According to DFT-r2SCAN, the Gd-Pd compound GdPd3 (Pm-3m) has a lattice constant a of 4.115 Å. Measurements on GdPd3 (Pm-3m) find a = 4.08 Å (diffraction).